Calculations on hexagonal ZrTaN2 (P-6m2, No. 187) with DFT (PBEsol) yield a lowest optical phonon at the zone centre (negative if imaginary) of 144.1 cm⁻¹, a resistivity from phonons at 300 K (in the basal plane) of 29.54 μΩ cm, a resistivity from phonons at 300 K (along c) of 13.22 μΩ cm, an electron-phonon coupling constant λ of 0.407 and an electrons' mean free path at 300 K of 6.845 nm.

With HSE06 hybrid DFT, we obtain for cubic Na2ZrF6 (disodium hexafluorozirconate) (Fm-3m, No. 225) a theoretical least direct gap of 8.08 eV, a density of 2.93 g/cm³ and an energy above competing phases of 228 meV/atom.

Calculations on rock-salt NaCl (under 8 GPa pressure) with PBE+D3(BJ) yield a hole mass (harmonic mean over directions) of 1.078 m_e.

With DFT (PBE), we obtain for indium substituting for lead in tetragonal CaPbTi2O6 (P4mm, No. 99) (substituted fraction x = 1/4) a lattice constant a of 3.793 Å, a lattice constant c of 9.279 Å, a mean distance from the doped site to its 8 nearest neighbours of 2.606 Å and a change in volume per atom of -0.148 %.

Calculations on CdZnSSe (P3m1) with PBE0@PBE yield a theoretical smallest direct gap of 2.912 eV. As measured, Cd0.5Zn0.5S0.5Se0.5 (wurtzite, P63mc) has a band gap of 2.43 eV (film, 300 K, optical transmission).

With PBEsol+D3, we obtain for wurtzite zinc(II) sulfide (-2% isotropic strain within the (0001) plane) a hole mass (harmonic mean over directions) of 0.434 m_e, an energy relative to the unstrained cell of 8.806 meV/atom and a mean in-plane stress, positive in tension of -3.558 GPa. As measured, unstrained ZnS (P63mc) has a hole mass of 1.4 m_e (along c, top).

Calculations on orthorhombic MgNiAs (Pnma, No. 62) with r²SCAN, for the best-conducting or the mean polarisation yield an energy of the lowest plasmon for the best-conducting or the mean polarisation of 18.05 eV.

With r2SCAN meta-GGA, we obtain for rhombohedral SrCu4Se4 (R-3m, No. 166) a formation energy of -0.57 eV per atom.

With r²SCAN+U, we obtain for ilmenite-type MgMnO3 a density of 4.37 g/cm³ and an energy above competing phases of -17 meV/atom.

With r2SCAN meta-GGA, we obtain for cubic ordered RbHg0.5Zn0.5F3 (Fm-3m, No. 225) a density of 5.71 g/cm³, an energy above competing phases of -5 meV/atom and a cohesive energy of 3.37 eV/atom.

With HSE06+D3, we obtain for Tl2S (P-3m1) a magnetic moment of 0.00 μB per atom.

With PET-MAD, we obtain for the (11-1) face of monoclinic Ta2TcRhAs2 (P2_1/m, No. 11) an adsorption energy of whole N2 by a learned potential, which relaxed the structures of -0.81 eV.

Calculations on orthorhombic RbLi3BeO3 (Cmcm, No. 63) with r2SCAN meta-GGA yield a density of 3.25 g/cm³, an energy above competing phases of 10 meV/atom and a cohesive energy of 4.33 eV/atom.

Calculations on cubic ordered NaBr0.25Cl0.75 (Pm-3m, No. 221) with DFT (PBEsol) yield a bulk modulus of 25 GPa.

With r²SCAN+rVV10, we obtain for orthorhombic Tl2Cu2TiTe4 (C222, No. 21) a formation energy of -0.45 eV per atom.

With r2SCAN meta-GGA, we obtain for tetragonal KMg2Zn2As3 (P-4m2, No. 115) a volume of 23.4 Å³ per atom.

With r2SCAN meta-GGA, we obtain for orthorhombic LiAlS2 (lithium aluminum disulfide) (P2_12_12_1, No. 19) a formation energy of -1.44 eV per atom.

Calculations on orthorhombic Na3AlSb2 (Ibam, No. 72) with r2SCAN meta-GGA yield an electronic permittivity by r2SCAN of 8.11.

With r2SCAN meta-GGA, we obtain for orthorhombic LiFeSe2 (Pna2_1, No. 33) a largest atomic moment of 3.50 μB, a magnetisation of 0.00 T and a lead of parallel spins over the best other order of -439 meV per magnetic atom.

With a learned potential, quasi-harmonic to first order, on a structure that the potential relaxed and DFT didn't, we obtain for orthorhombic LuBe2B6 (Immm, No. 71) a thermal expansion along c at 300 K by a learned potential of 2.3 10⁻⁶/K.

With r2SCAN meta-GGA, we obtain for trigonal Pt2ScTe6 (P-3m1, No. 164) (element: Te) a mean screening shift of Te 3d5/2 of 0.24 eV.

Calculations on tetragonal CuAuSn (I4/mmm, No. 139) with DFT (PBE) yield a formation energy of -0.10 eV per atom.

Calculations on cubic Tb4Sb3 (I-43d, No. 220) with DFT (PBEsol) yield a mean linear thermal expansion at 300 K in the full quasi-harmonic approximation by PBEsol of 12.5 10⁻⁶/K and a share of the other modes' expansion at 300 K that stiffening modes cancel, by PBEsol of 0.0 %.

With PBE+D3(BJ), we obtain for a sheet of monoclinic BiSb3Se2Te4 (Cm, No. 8) (layer number N = 1) a cleavage energy of 0.43 J/m².

With DFT (PBEsol), we obtain for zinc-blende boron antimonide a theoretical band gap of 0.65 eV.

Calculations on hexagonal LiWN2 (P6_3/mmc, No. 194) with DFT (PBE) yield a density of 9.31 g/cm³, a cohesive energy of 5.71 eV/atom and a states at Fermi level of 0.69 per eV per atom.

With HSE06 hybrid DFT, we obtain for monoclinic Zn2As2O7 (zinc pyroarsenate) (C2/m, No. 12) a theoretical smallest direct gap of 4.426 eV.

Calculations on KSnP (P63mc) with rev-vdW-DF2 yield an elastic constant C13 of 15.04 GPa, an elastic constant C33 of 42.67 GPa, an elastic constant C44 of 16.94 GPa, a Poisson's ratio (Hill average) of 0.228, a longitudinal speed of sound in a polycrystal of 3.940 km/s and a transverse speed of sound in a polycrystal of 2.340 km/s.

Calculations on a sheet of GeSSe (in-plane uniaxial ε = -1.2%, ⊥ shortest lattice translation) with DFT-LDA yield an energy relative to the unstrained cell of 0.257 meV/atom and a uniaxial stress, positive in tension of -0.669 N/m.

Calculations on antifluorite dilithium selenide with DFT (PBEsol) yield an elastic constant C44 of 28.62 GPa, a Poisson's ratio (Hill average) of 0.196, a longitudinal speed of sound in a polycrystal of 4.935 km/s, a transverse speed of sound in a polycrystal of 3.034 km/s and an elastic Debye temperature of 384.3 K.

Calculations on hexagonal lanthanum oxysulphide (under 4 GPa pressure) with PBEsol+D3 yield a theoretical smallest direct gap of 3.266 eV.

With r2SCAN meta-GGA, we obtain for cubic In5S8 (F-43m, No. 216) a volume of 23.9 Å³ per atom.